Calculated properties

compound & space group & case & functional & remark & result & experimental value \\
\hline
Zn$_{2}$SrK$_{2}$H$_{8}$ & R$\bar{3}$m & - & DFT-r2SCAN & - & occupation n_3p per K atom 6.0; normalized first moment of the occupied K 3p projected density of states about the VBM -12.69 eV; occupation n_3d per Zn atom 10; normalized first moment of the occupied Zn 3d projected density of states about the VBM -5.12 eV; occupation n_1s per H atom 1.6; normalized first moment of the occupied H 1s projected density of states about the VBM -1.67 eV & - \\
spinel Al$_{5}$CuS$_{8}$ & - & - & DFT-r2SCAN & - & square of the largest thickness-shear coupling factor k 0.0 %; max. e31,f (clamped film) 0.06 C m⁻²; (e$_{31}$,f²/ε)_max 0.03 GPa & - \\
M-Nb$_{2}$O$_{5}$ & - & - & DFT-r2SCAN & - & formation energy relative to the convex hull 16 meV per atom; atomisation energy per atom 6.74 eV atom⁻¹; calculated density 4.44 g/cc & density = 4.4 g/cm³ (M, X-ray density); Nb2O5 (phase not stated): cohesive energy = 6.79 eV per atom \\
junction between β-Al$_{0.5}$In$_{0.5}$GaO$_{3}$ and β-Ga$_{2}$O$_{3}$, (001) orientation, at the in-plane lattice constant of β-Al$_{0.5}$In$_{0.5}$GaO$_{3}$ & - & - & a dielectric-dependent hybrid with spin–orbit coupling & this method failed a lab check: barrier for holes & VBM of β-Al$_{0.5}$In$_{0.5}$GaO$_{3}$ relative to β-Ga$_{2}$O$_{3}$ 0.122 eV & - \\
Zn$_{2}$Mg$_{15}$Y$_{2}$ & R$\bar{3}$m & - & DFT-r2SCAN & - & electric field gradient (EFG) V$_{zz}$ at yttrium nuclei 1.24 ×10²¹ V/m²; electric field gradient asymmetry η at the yttrium nucleus 0.00; electric field gradient (EFG) V$_{zz}$ at zinc nuclei -2.01 ×10²¹ V/m²; electric field gradient asymmetry η at the zinc nucleus 0.00; magnitude of C$_{Q}$(Zn) 5.92 MHz; maximum zinc nuclear quadrupole resonance (NQR) frequency 1.77 MHz & - \\
NpHg$_{2}$O$_{4}$ & P$\bar{1}$ & at 300 K & r²SCAN+rVV10 & - & median heat-carrier speed in the least thermally conductive direction 1.2 km s⁻¹; median τ$_{ph}$ (heat carriers, lowest-κ direction) 11 ps & - \\
GaZn$_{2}$AgO$_{4}$(1 0 1) slab & I$\bar{4}$2m & outermost layer a half layer of Ag, subsurface O, from the bulk band edges & DFT-r2SCAN & - & surface ionisation energy 5.81 eV & - \\
delafossite ErKSe$_{2}$ & - & - & r²SCAN+rVV10 & - & m$_{e}$* (∥ ab) 0.44 m₀; electron effective mass along [001] 0.71 m₀ & - \\
MgCrRh4Ga2 & P4/mmm & - & PBEsol+DMFT & - & largest local d moment surviving at long times in the paramagnet 3.108 Bohr magnetons; largest instantaneous d-shell moment m$_{inst}$ 3.410 Bohr magnetons & - \\
Hg$_{2}$Pt & P4/mmm & - & DFT-r2SCAN & - & average imaginary part of the interband relative permittivity (800–2500 nm) 11 & - \\
SiSSe & P2$_{1}$/c & - & rev-vdW-DF2 & - & median photon energy of the optical transitions 5.921 eV & - \\
Rb2CuPtO4 & Amm2 & - & DFT-r2SCAN & - & calculated minimum vertical gap between the valence and conduction bands 0.32 eV; bandgap calculated with spin–orbit coupling (SOC) 0.24 eV & - \\
Rh(110)/ZnAs$_{2}$(100) & - & - & r²SCAN+rVV10 & this method failed a lab check: work of separation & interface separation energy 3.17 J m-2 & - \\
GaRhTh & P$\bar{6}$2m & - & PBEsol with spin–orbit coupling & - & a-axis resistivity at room temperature 58 μΩ cm; c-axis resistivity at room temperature 31 μΩ cm & - \\
Y6Zr3N8F2 & R-3m & - & DFT (LDA) & - & net magnetization 0.00 μB per atom & - \\
yttrium aluminum garnet (Al$_{5}$Y$_{3}$O$_{12}$) & - & - & HSEsol & - & ε$_{s}$ 10.7 & static permittivity = 10.6 (300 K, whispering-gallery modes) \\